First-principles data

According to r²SCAN+rVV10, C16H12F3NO3 [#2] has an average QTAIM charge of C of 0.34 e, an average QTAIM charge of H of 0.14 e, an average QTAIM charge of O of -1.23 e, an average QTAIM charge of N of -1.38 e and an average QTAIM charge of F of -0.68 e. According to DFT (r2SCAN), NiAl6Si2 [P-62m] has a bare conduction-electron plasma energy Ep of 5.77 eV, a smallest principal Drude plasma energy ħω_p of 4.86 eV, a lowest volume plasmon energy Ep of 17.27 eV, a solar absorptance αs (opaque) of 31 %, a visible transmittance T_vis at a film thickness of 10 nm of 8 % and a spectral extent of optical hyperbolicity of 0.00 eV. According to rev-vdW-DF2, WV2S4Te2 [#156] has a mass density of 6.129 g/cm³, a nearest-neighbor distance averaged over all atoms of 2.496 Å, a lattice parameter a of 3.281 Å, a cell parameter along the c axis of 19.45 Å and an avg. NN distance at the V site (6 neighbors) of 2.387 Å. According to DFT (r2SCAN), Y3VB7 [Cmcm] has a mean atomic volume of 11.7 A^3/atom. At the DFT (r2SCAN) level, Pd2Ra3S [#65] shows a net spin moment of 0.00 μ_B/atom. At the r²SCAN+rVV10 level, UHCl6 [#2] shows a saturation magnetization of 0.056 T. According to DFT (r2SCAN), Al2MgGeN4 [#31] (temperature: 300) has a highest directional κL at 300 K (r2SCAN) of 91.90 W/m-K, an isotope-pure κph at T = 300 K, averaged over directions (BTE, r2SCAN) of 97.16 W/m-K, a 4ph scattering rate Γ_4ph normalised by the total rate for heat-carrying modes at 300 K (BTE with r2SCAN force constants) of 2.0 %, a phonon mean free path at 50% cumulative lattice thermal conductivity at 300 K (BTE, r2SCAN) of 347.9 nm, a r2SCAN phonon thermal conductivity in the a direction at 300 K from Boltzmann transport theory of 90.24 W/m-K and a r2SCAN lattice thermal conductivity κL in the b direction at 300 K from the phonon Boltzmann equation of 83.59 W/m-K. According to DFT (r2SCAN), tetragonal Ta [#113] has an ωp of 1.9 eV, an rms Fermi velocity of 0.16 ×10⁶ m/s, a logarithmic average phonon frequency ω_log of 12 meV, an Allen–Dynes root-mean-square phonon frequency ω2 of 14 meV, a λ⟨ω²⟩ of 130 meV² and a λ-weighted median phonon energy of 13 meV. As measured, Ta (Im-3m) has a plasma energy of 6.2 eV. At the DFT (r2SCAN) level, ordered Cs0.5K0.5Br [#166] shows a hole conductivity effective mass (directional harmonic mean) of 1.628 m_e. At the r²SCAN with HSE06 band edges level, a fluorine-on-oxygen substitution (FO) in Bi2ErO4Cl [#123] (Δμ at the growth limit of lowest defect ΔHf) shows a formation energy for EF in the middle of the band gap of -0.61 eV. According to DFT (r2SCAN), Au2YGe2 [#139] has a nearest-neighbour Ge–Ge distance of 2.39 Å, a shortest Au–Ge distance of 2.60 Å and a shortest Y–Ge distance of 3.29 Å. At the r²SCAN+rVV10 level, PtPdLa2Sb2 [#156] shows an abs. cross section per particle volume (small sphere in water, 400–700 nm) of 15 μm²/μm³ and an abs. cross section per particle volume (small sphere in water, 700–1350 nm) of 2.4 μm²/μm³. According to EAM (force field), Ru [Fm-3m] has an energy relative to hcp of 152.2 meV atom⁻¹. According to SevenNet-l3i5 (machine-learned potential), Cu2Ti [#227] has a formation energy per atom of -0.06 eV per atom. At the DFT (r2SCAN) level, RhScSi2 [#62] shows a high-frequency edge of the phonon DOS of 433 cm-1, a mean phonon frequency of 250 cm-1, a Debye temperature from the first moment of the phonon density of states of 480 K, a widest gap in the phonon density of states of 0 cm-1, a zero-point energy of 46.6 meV atom⁻¹ and a constant-volume specific heat capacity at 298 K of 0.429 J/(g K). According to AM05, Cu6Sn5 [C2/c] has an elastic modulus C33 of 154 GPa, an elastic modulus C44 of 38.9 GPa and an elastic modulus C66 of 45.1 GPa. At the DFT (r2SCAN) level, Sr3In2Ge3O12 [Ia-3d] shows an rms atomic displacement of strontium per Cartesian direction at 0 K of 0.038 Å, an rms atomic displacement of indium per Cartesian direction at 0 K of 0.033 Å, an rms atomic displacement of germanium per Cartesian direction at 0 K of 0.034 Å and an rms atomic displacement of oxygen per Cartesian direction at 0 K of 0.055 Å. At the r²SCAN+rVV10 level, P3_121 Te(10-10) with a Pm-3m FeRh(100) overlayer shows a smallest cross-interface atomic separation of 2.59 Å and an interface dipole potential step ΔV of -0.27 eV. According to DFT (r2SCAN), N on O's site next to a vacancy of La in rhombohedral LaAlO3 [R-3c] has a binding energy for N_O^••• + v_La′′ ⇌ (N_O-v_La)^• (positive if bound) of 3.41 eV, a binding energy for N_O^× + v_La′′′ ⇌ (N_O-v_La)′′′ (positive if bound) of 0.24 eV and a binding energy for N_O′ + v_La′′′ ⇌ (N_O-v_La)′′′′ (positive if bound) of -0.50 eV. According to DFT (r2SCAN), t-ZrO2 has a lowest zone-center optical phonon frequency (negative if imaginary) of 102.1 cm-1, an orientationally averaged electronic relative permittivity εr,∞ of 5.073, a direction-averaged n(0) of 2.252 and a signed birefringence (nε − nω) of -0.132. Measurements on ZrO2 (P42/nmc) find an electronic permittivity of 4.9 (tetragonal, average over directions). Measurements on ZrO2 (baddeleyite, P21/c) find a size of the birefringence of 0.07 (single crystal, at 589 nm). Measurements on ZrO2 (tetragonal, P42/nmc) find a refractive index of 2.05 (film, visible region, approximate). At the DFT (r2SCAN) level, NaAtO2F2 [#63] shows a Na-site Vzz of -0.98 ×10²¹ V/m², a ηQ(Na) of 0.37, a Na NQCC (absolute value) of 2.46 MHz, a frequency of the uppermost Na NQR line of 1.26 MHz, an At-site Vzz of 119 ×10²¹ V/m² and a ηQ(At) of 0.96. At the HSE06+D3(BJ) level, AgC4N3 [#46] (at a pressure of 6 GPa) shows a calculated E_gap of 4.07 eV. According to r²SCAN+rVV10, a-GeTeS (atomic ratio Ge:Te:S = 36:14:50) (remark: a learned potential made the glass) has a high-frequency relative permittivity (ε∞) of 6.50 and a static dielectric constant (electronic + ionic) of 10.1. According to r²SCAN with HSE06 band edges, Si vacancy in Be2Si2As3P [C2] (remark: further charges may be stable) has a ZPL (e⁻ capture at q = +1) of 0.98 eV, a relaxation energy for electron capture in charge state +1 of 0.31 eV, a mean phonon energy Eph for capture of an electron by the +1 charge state of 33 meV, a Huang–Rhys factor (lower bound) for electron capture in the +1 charge state of 9.4, a classical barrier for nonradiative electron capture in the +1 charge state of 0.37 eV and a luminescence band maximum for radiative capture of an electron by the defect with charge +1 of 0.68 eV. At the r²SCAN with HSE06 band edges level, N on O's site in hexagonal Y2O2S [P-3m1] (remark: further charges may be stable) shows a (+2/0) CTL above the VBM of 0.70 eV, a (+2/0) CTL below the CBM of 3.44 eV, a (0/-1) CTL above the VBM of 1.17 eV and a (0/-1) CTL below the CBM of 2.97 eV. According to MACE-MPA-0 (machine-learned potential), SnIrSr2N2 [#47] (remark: without LO-TO splitting) has a highest phonon wavenumber at q = 0 (without LO–TO splitting) of 513 cm-1. According to rev-vdW-DF2, a sheet of LaOAt [P4/nmm] (1 layer) has a cleavage energy Ecl of 0.24 J/m2. According to DFT (r2SCAN), AgZn3(CO3)4 [C2] (at 300 K) has a median free path of the heat carriers of 20 nm, a median group velocity vg of the heat carriers of 2.8 km/s and a median phonon scattering time for heat-carrying modes of 5.7 ps. According to DFT (r2SCAN), Sn2PtNi5 [#139] has an intraband plasma frequency of 1.78 eV, an rms band velocity at the Fermi level of 1.94 ×10⁵ m/s, a ρ0 × λ of 32.5 ×10⁻¹⁶ Ω m², a min. plasma freq. of 1.78 eV, a max. plasma freq. of 1.79 eV and a ρ × λ (best axis) of 30.1 ×10⁻¹⁶ Ω m². According to LAK, cubic CdS [#216] ([001] axis strained uniaxially by +1%) has a calculated direct gap Eg,dir of 1.732 eV. Experimentally, unstrained CdS (F-43m) has a band gap of 2.5 eV. At the DFT (r2SCAN) level, MoPd4Au [Pmmm] shows an elastic modulus c11 of 327 GPa, an elastic modulus c12 of 171 GPa, an elastic modulus c13 of 118 GPa, an elastic modulus c22 of 271 GPa, an elastic modulus c23 of 160 GPa and an elastic modulus c33 of 312 GPa. At the r²SCAN+rVV10 level, Mg2CaSbAs [#156] shows a constant-volume specific heat capacity at 298 K of 0.409 J/(g K).